First-principles data

optB86b-vdW run on alpha-germanium(II) selenide finished: formation energy from the elements = -0.25 eV per atom [lab value: formation enthalpy = -50.3 kJ/mol (298.15 K, fluorine combustion calorimetry)]
r2SCAN run on Lu2Sc3Cu5Ge5 [R3m] finished: formation energy from the elements = -0.68 eV per atom
r²SCAN+rVV10 run on PbGeTeO6 [P312] finished: formation energy from the elements = -1.50 eV per atom
r2SCAN run on Na3BP2 [P21/c] finished: formation energy from the elements = -0.48 eV per atom
r²SCAN+rVV10 run on CuNb2S4 [Pnnm] finished: formation energy from the elements = -1.11 eV per atom
r2SCAN run on Y3Mg3BeSi2 [P-62m] finished: formation energy from the elements = -0.47 eV per atom
r²SCAN+rVV10 run on Ac3SnS3 [C2] finished: formation energy from the elements = -2.04 eV per atom
PET-MAD-S 1.6 (machine-learned potential) run on HfZr2SnSe8 [C2/m] (remark: doubtful: it includes the strain energy of another functional's geometry) finished: formation energy from the elements = -1.24 eV per atom
r2SCAN run on U2BeC2 [I4/mmm] finished: formation energy from the elements = -0.26 eV per atom
r²SCAN+rVV10 run on U(BO3)2 [P-3m1] finished: formation energy from the elements = -2.73 eV per atom [lab value: U(BO3)2 (C2/c): formation enthalpy = -2543 kJ/mol, or -2.928 eV/atom (298.15 K, reaction calorimetry)]
r²SCAN+rVV10 run on Sr3As14 [P21/c] finished: formation energy from the elements = -0.50 eV per atom
r2SCAN run on Mo4FeNiB4 [P4/mnc] finished: formation energy from the elements = -0.44 eV per atom